Simulation summary

1. CoPd (space group P3m1): TM theoretical band gap E_g 0.0 eV [observed: Pd0.5Co0.5 (alloy): band gap 0 eV (metallic, no gap)]
2. Co₂Ti₃W(PO₄)₆ (space group R3): r2SCAN+U shifted to the HSE06 gap n(E ⊥ c) at 589 nm 1.88, refractive index n in the crystallographic c direction at λ = 589 nm 0.71
3. TbNi₂B₂C (space group I4/mmm): r2SCAN electronic density of states at the Fermi level N(E_F) 0.51 per eV per atom
4. Fe₃B (space group I4̄2m): PET-OMat-S (machine-learned potential) Hill shear modulus 98.42 GPa, Hill-averaged Young's modulus 245.8 GPa, elastic stiffness constant C11 247.7 GPa, elastic stiffness constant C12 141.9 GPa, elastic stiffness constant C13 92.71 GPa, elastic stiffness constant C33 319.5 GPa [observed: Fe3B (amorphous): Young's modulus 178 GPa]
5. SrMn2(P2O7)2 (space group P-1): r2SCAN+U shifted to the HSE06 gap E_onset (direct absorption, α = 1/μm) 3.26 eV, theoretical onset–gap separation (E_onset − E_gap) 0.08 eV, E_onset (direct absorption, α = 10/μm) 4.31 eV, coefficient of direct absorption for 589 nm light 0.00 per μm, photovoltaic efficiency limit of a 0.5 μm film from direct optical transitions 2.1 %
6. ZrCo₄Sn (space group F4̄3m): r2SCAN Curie transition temperature 1250 K, T_MF 1840 K, Θ_CW 1840 K, magnon energy bandwidth 849 meV
7. InP(110)/InAs(110) interface: HSE06 valence band lineup (InP measured from InAs) -0.43 eV
8. WCo₃ (space group Pmmn): r2SCAN dν/dP of the highest-wavenumber mode 2.1 cm-1/GPa, Grüneisen parameter of the highest-frequency mode 1.73, lowest mode Grüneisen parameter γ_i, excluding modes below 50 cm-1 1.16, elastic bulk modulus 235 GPa
9. Pd3Ge (space group Cmcm): r2SCAN plasma energy ħω_p 5.43 eV, v_F,rms 6.11 ×10⁵ m/s, electrical resistivity times electron MFP 11.0 ×10⁻¹⁶ Ω m², minimum plasma energy ħω_p 4.87 eV, plasma frequency along the direction where it is highest 5.80 eV, ρλ along the most favorable axis 8.94 ×10⁻¹⁶ Ω m²
10. MnTiSnO₆ (space group P4₂nm): HSE06 maximum absolute local magnetic moment on Mn (atomic-sphere integration) 2.65 Bohr magnetons
11. SrAgF₄ (space group C2/m): r2SCAN shifted to the HSE06 gap static refractive index n(0) 1.60, electronic contribution to the dielectric constant 2.56, optical constant n at 589 nm 1.63, long-wavelength refractive-index anisotropy 0.188, birefringence value (Δn) at λ = 589 nm 0.222, Abbe no. 20
12. Ca₃GaSi₃ (space group Imm2): r2SCAN interband ε_2 averaged over 800–2500 nm 16
13. Cu₂MnSnSe₃S (space group Cm): r2SCAN VB1–VB2 splitting in the spin channel of the VBM 0.01 eV
14. La₆FeGe₂S₁₄ (space group P3): r2SCAN E_VBM − E_VBM(opposite spin) 0.67 eV, spin splitting between the conduction band edges 0.50 eV
15. RbLiO (space group F4̄3m): PBEsol minimum optical phonon frequency ω_min at the Γ point (imaginary modes negative) 95.02 cm-1, one-third of the trace of the high-frequency dielectric tensor 3.562, energy at which optical absorption first reaches 10 per micrometre 2.998 eV, 589 nm reflectivity 13.17 %, optical constant n at 589 nm 2.139, optical extinction coefficient at a wavelength of 589 nm 0.000
16. La2Ru2Ga2C (space group C2/m): r2SCAN stiffness coefficient c46 -4.7 GPa
17. Ca₄Co₂NiPtN₄ (space group Fmmm): PBEsol density of states within about 0.4 eV of the Fermi energy 0.578 states/eV per atom, Hill shear modulus 61.17 GPa, Hill-averaged Young's modulus 157.0 GPa, highest Gamma-point phonon wavenumber of the calculated cell 934.4 cm-1, energy relative to the composition-weighted average of Ca₂CoNiN₂ and Ca₂CoPtN₂ in their Pmmm forms -9.598 meV/atom, ν (Hill average) 0.283
18. TbOsB2 (space group Pnma): r2SCAN Tb 5d PDOS at E_F (states/eV/Tb atom) 0.25, Os 5d PDOS at E_F (states/eV/Os atom) 0.78, B 2p PDOS at E_F (states/eV/B atom) 0.19
19. Be₃N₂ (space group Ia3̄), conduction electrons: r2SCAN+SOC 600 K Seebeck coefficient when doped to 1e+18 carriers per cubic centimeter -524 uV/K, 600 K Seebeck coefficient when doped to 1e+19 carriers per cubic centimeter -328 uV/K, 600 K Seebeck coefficient when doped to 1e+20 carriers per cubic centimeter -151 uV/K, 600 K Seebeck coefficient when doped to 1e+21 carriers per cubic centimeter -48 uV/K
20. rhombohedral CdSnO₃: HSE06+D3 theoretical smallest direct gap 3.04 eV, mass density 7.31 g/cm³, E_compound − E_competing phases 2 meV/atom [observed: band gap 3.07 eV (ilmenite); CdSnO3 (perovskite type, Pnma): density 7.615 g/cm³ (X-ray cell volume)]
21. TaV₂Rh (space group P4₂/mmc): r2SCAN L* 86, a* value -2, CIELAB b* 6, CIELAB chroma C* 6
22. laurionite-type Pb(OH)I, point defect F_{O}, chemical potentials set by the host's decomposition products: r2SCAN with HSE06 band edges formation energy in the +3 charge state with the Fermi level at the valence band maximum 0.27 eV, formation energy in the +1 charge state with the Fermi level at the valence band maximum -0.18 eV, formation energy in the -1 charge state with the Fermi level at the valence band maximum 4.51 eV
23. InF₃ (space group R3̄c): optB88-vdW volume per atom 14 Å³/atom [observed: volume 15.19 Å³/atom (diffraction)]
24. TiCoPt (space group Cmcm): r2SCAN (remark: metallic, and in good metals electrons carry most of the heat) Pugh's ductility index (B/G) 2.49, v_l 4.90 km/s, shear sound velocity 2.51 km/s, mean acoustic wave velocity 2.81 km/s, θ_Debye 349 K, minimum lattice thermal conductivity κ_min 0.96 W m-1 K-1
25. Zr₃CoAl₃Si₂ (space group P6̄2m): r2SCAN bulk modulus K 136 GPa
26. Pd₅PtSn₈ (space group P2/m): r2SCAN density of states within about 0.4 eV of the Fermi energy 0.339 states/eV per atom
27. Ca₅ZnGa₄ (space group P4/mmm): r2SCAN product of resistivity and electron mean free path along the least favourable axis 14.9 ×10⁻¹⁶ Ω m²
28. amorphous gallium-germanium-silicon-tellurium (5 at.% Ga, 15 at.% Ge, 12 at.% Si and 68 at.% Te): r2SCAN+D3 (remark: a learned potential made the glass) formation energy per atom 0.007 eV per atom
29. La2Rh (space group P-3m1): HSE06 elastic stiffness constant C13 9.20 GPa, elastic stiffness constant C33 22.60 GPa, elastic stiffness constant C44 5.94 GPa, ν (Hill average) 0.282, longitudinal sound speed in the polycrystalline material 2.458 km/s, v_t (polycrystal) 1.355 km/s
30. ThGa₂ (space group P6/mmm): r2SCAN+SOC (remark: The undoped crystal's own electrons and holes change the coefficient by 10 μV/K or more up to 10²¹ per cm³ at 300 K, up to 10²¹ at 600 K and up to 10²¹ at 900 K, and the second set's often at heavier doping and lower temperature too. Those values, of which some even have their sign reversed, hang on the overlap, and on giving electrons and holes the same relaxation time. r2SCAN can close a real gap) carrier concentration n = p in the undoped material at 300 K 5.8e+20 per cm³, carrier concentration n = p in the undoped material at 600 K 6.4e+20 per cm³, carrier concentration n = p in the undoped material at 900 K 7.4e+20 per cm³
31. Mg3ZnAl (space group C2/m): r2SCAN zinc 3d occupation number per atom 10, occupied Zn 3d band centre relative to E_F -7.83 eV, aluminum 3p occupation number per atom 3.4, occupied Al 3p band centre relative to E_F -2.80 eV
32. ordered In₀.₅Al₀.₅P₀.₇₅Sb₀.₂₅ (space group Cm): r2SCAN theoretical smallest direct gap 0.760 eV